γ-titanium aluminide (TiAl) was studied in PBEsol+DMFT, where its electronic specific heat coefficient Cel/T equals 8.554 mJ/(mol K²).

Sn3SeS2 (P-3m1) was studied in r2SCAN+rVV10, where its energy above hull (E_hull) equals 77 meV per atom, its atomisation energy per atom equals 3.64 eV per atom, its electronic density of states at the Fermi level N(EF) equals 0.015 per eV per atom, its band-structure Sommerfeld coefficient γ_band equals 0.18 mJ/(mol K²), its density ρ equals 5.53 g cm⁻³ and its ΔHf (incl. SOC) equals -0.419 eV per atom.

PtCo5MoTa (P4/mmm) was studied in PBEsol+DMFT, where its electronic specific heat coefficient Cel/T equals 34.912 mJ/(mol K²).

Within PBEsol+DMFT, Co5Zr4Mg (P4/mmm) is found to have an electronic specific heat coefficient Cel/T of 40.71 mJ/(mol K²).

NiPtSb2 (P-3m1) was studied in PBEsol+DMFT, where its electronic specific heat coefficient Cel/T equals 5.968 mJ/(mol K²).

cadmium oxide (CdO) (I4/mcm) was studied in r2SCAN, where its heat capacity Cv at 50 K equals 12.0 J/(mol K), its heat capacity Cv at 100 K equals 24.2 J/(mol K), its heat capacity Cv at 200 K equals 38.0 J/(mol K), its heat capacity Cv at 298 K equals 43.4 J/(mol K), its heat capacity Cv at 600 K equals 48.0 J/(mol K) and its heat capacity Cv at 1000 K equals 49.2 J/(mol K). Experimentally, CdO (Fm-3m) has a heat capacity of 43.4 J/(mol K) (298.15 K, evaluated compilation).

silicon telluride (Si2Te3) (P-31m) was studied in r2SCAN+rVV10, where its heat capacity Cv at 50 K equals 50.5 J/(mol K), its heat capacity Cv at 100 K equals 83.5 J/(mol K), its heat capacity Cv at 200 K equals 108.0 J/(mol K), its heat capacity Cv at 298 K equals 116.0 J/(mol K), its heat capacity Cv at 600 K equals 122.5 J/(mol K) and its heat capacity Cv at 1000 K equals 124.0 J/(mol K).

Within PET-MAD, harmonic, on a structure that the potential relaxed and DFT didn't, SrC3 (C2/m) is found to have an upper-to-lower edge frequency ratio of the lowest phonon band gap (machine-learning potential, 1 if no gap) of 1.5, a zero-point vibrational energy (ZPVE) from a machine-learning interatomic potential of 92.5 meV per atom and a vibrational entropy at 298 K from a machine-learning potential of 85.6 J/(mol K).

Within r2SCAN, Al4CuNi5 (P4/mmm) is found to have an energy above hull (E_hull) of 18 meV per atom, an atomisation energy per atom of 4.70 eV per atom, an electronic density of states at the Fermi level N(EF) of 0.40 per eV per atom, a band-structure Sommerfeld coefficient γ_band of 9.5 mJ/(mol K²) and a density ρ of 6.69 g cm⁻³.

Within r2SCAN, NiCuSe2 (P-1) is found to have an energy above hull (E_hull) of 81 meV per atom, an atomisation energy per atom of 3.61 eV per atom, an electronic density of states at the Fermi level N(EF) of 0.56 per eV per atom, a band-structure Sommerfeld coefficient γ_band of 5.28 mJ/(mol K²) and a density ρ of 7.00 g cm⁻³.

Within r2SCAN, Zr3NiPt2ZnIn2 (Amm2) is found to have an energy above hull (E_hull) of 0.0 meV per atom, an atomisation energy per atom of 5.17 eV per atom, an electronic density of states at the Fermi level N(EF) of 0.30 per eV per atom, a band-structure Sommerfeld coefficient γ_band of 6.39 mJ/(mol K²), a density ρ of 10.35 g cm⁻³ and a ΔHf (incl. SOC) of -0.797 eV per atom.

Co2CaGeSi (I4mm) was studied in r2SCAN, where its energy above hull (E_hull) equals 19 meV per atom, its atomisation energy per atom equals 4.49 eV per atom, its electronic density of states at the Fermi level N(EF) equals 0.33 per eV per atom, its band-structure Sommerfeld coefficient γ_band equals 3.85 mJ/(mol K²) and its density ρ equals 5.61 g cm⁻³.

Within r2SCAN, Rh8Hf (I4/mmm) is found to have an energy above hull (E_hull) of 58 meV per atom, an atomisation energy per atom of 5.83 eV per atom, an electronic density of states at the Fermi level N(EF) of 1.11 per eV per atom, a band-structure Sommerfeld coefficient γ_band of 23.58 mJ/(mol K²), a density ρ of 12.87 g cm⁻³ and a ΔHf (incl. SOC) of -0.292 eV per atom.

chromium(III) telluride (Cr2Te3) (R-3) was studied in r2SCAN+rVV10, where its energy above hull (E_hull) equals 0.0 meV per atom, its atomisation energy per atom equals 3.46 eV per atom, its electronic density of states at the Fermi level N(EF) equals 0.22 per eV per atom, its band-structure Sommerfeld coefficient γ_band equals 2.60 mJ/(mol K²), its density ρ equals 6.43 g cm⁻³ and its ΔHf (incl. SOC) equals -0.452 eV per atom. Measurements on Cr2Te3 (P-31c) find a density of 7 g/cm³.

Within PBEsol+DMFT, FeHfBC (P4/nmm) (+4.5% equibiaxial strain in (001)) (remark: not the ground state) is found to have an electronic specific heat coefficient Cel/T of 15.604 mJ/(mol K²).

Within r2SCAN, Sc5As2Se (Pnma) is found to have an energy above hull (E_hull) of 32 meV per atom, an atomisation energy per atom of 4.82 eV per atom, an electronic density of states at the Fermi level N(EF) of 0.65 per eV per atom, a band-structure Sommerfeld coefficient γ_band of 12.16 mJ/(mol K²) and a density ρ of 4.80 g cm⁻³.

Within r2SCAN, crystalline Ag9In4 is found to have a volume change vs. the unreacted elements of -6.21 %, an energy of formation ΔEf of -70.3 kJ/mol, a ΔE vs. competing phases of -18.3 kJ/mol, an E-modulus of 99.800 GPa, a bulk modulus B of 88.3 GPa and a polycrystalline shear modulus of 38.0 GPa.

AlAu4Pd (Amm2) was studied in r2SCAN, where its energy above hull (E_hull) equals 61 meV per atom, its atomisation energy per atom equals 3.81 eV per atom, its electronic density of states at the Fermi level N(EF) equals 0.35 per eV per atom, its band-structure Sommerfeld coefficient γ_band equals 4.98 mJ/(mol K²), its density ρ equals 15.46 g cm⁻³ and its ΔHf (incl. SOC) equals -0.262 eV per atom.

Within r2SCAN, SnPaN (P4/nmm) is found to have an energy above hull (E_hull) of 3 meV per atom, an atomisation energy per atom of 6.06 eV per atom, an electronic density of states at the Fermi level N(EF) of 0.76 per eV per atom, a band-structure Sommerfeld coefficient γ_band of 5.37 mJ/(mol K²), a density ρ of 9.90 g cm⁻³ and a ΔHf (incl. SOC) of -1.278 eV per atom.

Within r2SCAN, Co2YGeB (I4mm) is found to have an energy above hull (E_hull) of 68 meV per atom, an atomisation energy per atom of 5.20 eV per atom, an electronic density of states at the Fermi level N(EF) of 0.47 per eV per atom, a band-structure Sommerfeld coefficient γ_band of 5.55 mJ/(mol K²) and a density ρ of 7.16 g cm⁻³.

VFePdPt (I-4m2) was studied in r2SCAN, where its energy above hull (E_hull) equals 62 meV per atom, its atomisation energy per atom equals 5.13 eV per atom, its electronic density of states at the Fermi level N(EF) equals 0.63 per eV per atom, its band-structure Sommerfeld coefficient γ_band equals 5.96 mJ/(mol K²), its density ρ equals 12.05 g cm⁻³ and its ΔHf (incl. SOC) equals -0.341 eV per atom.

Within r2SCAN+rVV10, BiZnCa2Sb (Cmc2_1) is found to have a heat capacity Cv at 50 K of 54.5 J/(mol K), a heat capacity Cv at 100 K of 94.5 J/(mol K), a heat capacity Cv at 200 K of 115.5 J/(mol K), a heat capacity Cv at 298 K of 120.5 J/(mol K), a heat capacity Cv at 600 K of 123.5 J/(mol K) and a heat capacity Cv at 1000 K of 124.5 J/(mol K).

Within PBEsol+DMFT, VSTe (P2/m) is found to have an electronic specific heat coefficient Cel/T of 12.825 mJ/(mol K²).

CuIr2Fe (R-3m) was studied in r2SCAN, where its energy above hull (E_hull) equals 76 meV per atom, its atomisation energy per atom equals 5.73 eV per atom, its electronic density of states at the Fermi level N(EF) equals 0.83 per eV per atom, its band-structure Sommerfeld coefficient γ_band equals 7.84 mJ/(mol K²), its density ρ equals 15.79 g cm⁻³ and its ΔHf (incl. SOC) equals -0.043 eV per atom.

Within r2SCAN, Heusler MnCo2Sb is found to have an energy above hull (E_hull) of 0.0 meV per atom, an atomisation energy per atom of 3.97 eV per atom, an electronic density of states at the Fermi level N(EF) of 0.20 per eV per atom, a band-structure Sommerfeld coefficient γ_band of 1.84 mJ/(mol K²), a density ρ of 9.18 g cm⁻³ and a ΔHf (incl. SOC) of -0.161 eV per atom.

CrBaPO6 (P312) (at the lattice parameters of BaMoPO6) was studied in PBEsol+DMFT, where its electronic specific heat coefficient Cel/T equals 50.823 mJ/(mol K²).

MnCo2 (Cmmm) was studied in r2SCAN, where its energy above hull (E_hull) equals 0.0 meV per atom, its atomisation energy per atom equals 4.38 eV per atom, its electronic density of states at the Fermi level N(EF) equals 0.24 per eV per atom, its band-structure Sommerfeld coefficient γ_band equals 1.71 mJ/(mol K²) and its density ρ equals 8.22 g cm⁻³.

B2 AlSc was studied in r2SCAN, harmonic, where its edge wavenumber ratio ν_high/ν_low for the first gap in the r2SCAN lattice vibration spectrum (1 in the absence of a gap) equals 1.03, its zero-point energy (r2SCAN) equals 41.2 meV per atom and its r2SCAN vibrational entropy at 298 K equals 53.6 J/(mol K).

Within PBEsol+DMFT, Y2TiNiSi2 (P-4m2) is found to have an electronic specific heat coefficient Cel/T of 29.352 mJ/(mol K²).

amorphous Hf0.53Y0.47O1.513N0.168 was studied in r2SCAN+rVV10 (remark: a learned potential made the glass), where its S_vib(300 K) equals 2.55 k_B per atom and its phonon zero-point energy equals 63.2 meV per atom.

LiScS2 (R-3m) was studied in r2SCAN, where its heat capacity Cv at 50 K equals 12.4 J/(mol K), its heat capacity Cv at 100 K equals 46.0 J/(mol K), its heat capacity Cv at 200 K equals 79.6 J/(mol K), its heat capacity Cv at 298 K equals 90.0 J/(mol K), its heat capacity Cv at 600 K equals 97.2 J/(mol K) and its heat capacity Cv at 1000 K equals 98.8 J/(mol K).

Within self-consistent phonons (a learned potential corrected by r2SCAN+rVV10, on DFT's structure as the potential relaxed it when warm), Bi2La3Te3 (P4/nmm) (temperature: 300) is found to have a SCPH vibrational entropy S_vib at 300 K (r2SCAN-corrected potential) of 377.6 J/(mol K), a temperature above which the structure is dynamically stable by SCPH with a machine-learning potential corrected to r2SCAN of 0.0 K and an anharmonicity measure σ^A at 300 K without zero-point motion (SCPH, r2SCAN-corrected potential) of 0.20.